Formula  Symmetry  Case  Functional  Remark  Result  lab value
tin iridium telluride SnIr3Te5  P2/m, monoclinic  -  DFT (r2SCAN)  -  electrons per atom (filled shells, Sn 5s) 1.6; band centre from the Fermi level (filled shells, Sn 5s) -7.79 eV; electrons per atom (filled shells, Sn 5p) 2.5; band centre from the Fermi level (filled shells, Sn 5p) -3.63 eV; electrons per atom (filled shells, Ir 5d) 8.0; band centre from the Fermi level (filled shells, Ir 5d) -3.58 eV  -
Cl8FTc2  C2/m, monoclinic  -  r2SCAN+rVV10  -  largest spin moment within a sphere 1.43 μB  -
rubidium zinc gold telluride RbZnAuTe2  Cmme, orthorhombic  -  DFT (r2SCAN)  -  formation energy -0.7 eV per atom  -
ordered In0.75Al0.25As0.75Sb0.25  Pmm2, orthorhombic  at 2 GPa  N12-SX  -  volume 27 Å³ per atom  -
Rb3Na2PbF9  P-3m1  -  DFT (r2SCAN)  -  electron density of states mass 1.5 m_e; effective density of conduction states at 300 K 4.6e+19 per cm³; distance to the next conduction band 4.84 eV; hole mass 8.3 m_e; hole density of states mass 18 m_e; effective density of valence states at 300 K 1.9e+21 per cm³  -
monoclinic ZrO2  P21/c  -  PBE0  without LO-TO splitting  highest zone-center phonon frequency 759 cm⁻¹  highest zone-centre phonon 753 cm⁻¹ (monoclinic, powder, Raman spectroscopy)
PtIr2Si4  R-3m  at 3 GPa  MACE-MPA-0 (machine-learned potential)  -  lowest optical phonon at the zone centre (negative if imaginary) 62.98 cm⁻¹  -
TiNb2S6  C2/m  -  r2SCAN+rVV10  -  electrons per atom (filled shells, Ti 3d) 2.7; band centre from the Fermi level (filled shells, Ti 3d) -3.48 eV; electrons per atom (filled shells, Nb 4d) 3.9; electrons per atom (filled shells, S 3p) 4.4; band centre from the Fermi level (filled shells, S 3p) -3.60 eV  -
BaAg2CuF6  P21/c  -  DFT (r2SCAN)  has imaginary modes  most imaginary phonon frequency -53 cm-1; highest phonon frequency 505 cm-1; highest longitudinal phonon frequency at gamma 505 cm-1  -
Y2Ir3Al  R-3m  (10-11) surface, ending in Ir over Y and, on the other side, ending in Y over Ir2Al  DFT (r2SCAN)  -  mean surface energy 1.95 J/m²; mean tensile surface stress averaged over directions 2.8 N/m  -
AlPSe  C2/m  -  r2SCAN+rVV10  -  highest phonon frequency 516 cm-1; mean phonon frequency 237 cm-1; Debye temperature of the mean phonon frequency 455 K; widest phonon gap 18 cm-1; zero point energy 44.1 meV/atom; isochoric specific heat at 298 K 0.479 J/(g K)  -
BeF2 (10-11)/SrS (100) interface  -  -  r2SCAN+rVV10 with HSE06 band edges  -  valence offset (film less substrate) -5.85 eV; conduction offset (film less substrate) 1.80 eV  -
Y3O4Br  Cmcm  Br vacancy  r2SCAN with HSE06 band edges  -  transition level above valence band (+1/0) 4.16 eV; transition level below conduction band (+1/0) 1.61 eV; transition level above valence band (0/-1) 4.90 eV; transition level below conduction band (0/-1) 0.88 eV  -
Ta2Ru5B2As  P4/mbm  -  DFT (r2SCAN)  -  states at the Fermi level 0.28 per eV per atom  -
AgBiP2Se6  R-3  O on Se's site, site 18f at 0.0 0.37 0.63  r2SCAN+rVV10 with HSE06 band edges  -  zero phonon line (hole capture at charge -2) 1.49 eV; relaxation energy (hole capture at charge -2) 0.65 eV; mean phonon energy (hole capture at charge -2) 24 meV; classical barrier to nonradiative capture (hole capture at charge -2) 0.28 eV; emission peak if radiative (hole capture at charge -2) 0.85 eV; emission width at 300 K (hole capture at charge -2) 0.45 eV  -
potassium chromium oxide K2CrO4  Pnma, orthorhombic  -  PBE+U  the highest of several in any direction  LO phonon at Γ 956 cm⁻¹  -